Computed values

1. ZnInBS4 (#82): r²SCANh theoretical energy band gap 3.17 eV
2. AgInSe2 (silver indium selenide) (#166): DFT (PBE) theoretical energy band gap 0.00 eV [observed: AgInSe2 (I-42d): band gap = 1.2 eV (powder, optical band gap)]
3. LaBiO2Te (#141): hybrid DFT (HSE06) theoretical energy band gap 1.62 eV
4. PtSe2, sheet, +2% biaxial strain in its plane: DFT (r2SCAN) theoretical energy band gap 1.40 eV
5. Na2Li3AuO4 (#12): DD-r²SCANH with spin-orbit coupling theoretical energy band gap 5.28 eV
6. CsCuMgTe2 (#10): r²SCAN+rVV10 theoretical energy band gap 2.05 eV
7. Tl(IO3)3 (R-3): an optimally tuned hybrid with spin-orbit coupling theoretical energy band gap 4.17 eV
8. NaTl2Bi (#225): DFT (r2SCAN) theoretical energy band gap 0.00 eV